| compound | space group | case | lab value | functional | result |
|---|---|---|---|---|---|
| Y5Al2Se2 | Cmce | - | - | DFT-r2SCAN | net spin moment 0.31 Bohr magnetons per atom |
| MgHgTe2 | I-42d | P = 1 GPa | - | DFT-r2SCAN | lowest zone-centre optic mode frequency (negative when imaginary) 23.23 cm^-1; average high-frequency dielectric constant 7.612; polarization-averaged long-wavelength refractive index 2.759 |
| Mg3Au4Zn | P4/mmm | - | - | DFT-r2SCAN | Au–Zn nearest-neighbor distance 2.75 angstrom; Mg–Au nearest-neighbor distance 2.82 angstrom |
| BiOF | R-3m | at 9 GPa | BiOF (P4/nmm) at ambient pressure: band gap 3.64 eV (optical gap) | DFT (LDA) | computed minimum direct energy gap 3.085 eV |
| NbPtNi4 | F-43m | - | - | DFT-PBEsol | bulk modulus B 257 GPa |
| MnCo3Ir12 | P4/mmm | - | - | r2SCAN+SOC | magnetocrystalline anisotropy constant -15.3 MJ/m³; E_MCA -5.2 meV per magnetic atom |
| elpasolite-type NaK2GaF6 | - | - | - | HSE06+BSE | E_B of the lowest-lying direct exciton 1.984 eV; energy of the lowest optically active exciton 7.327 eV; n(589 nm) with excitonic effects 1.470 |
| Hf2NbPd9 | P4/mmm | - | - | DFT-r2SCAN | density of states at the Fermi level with spin-orbit coupling 0.40 per eV per atom |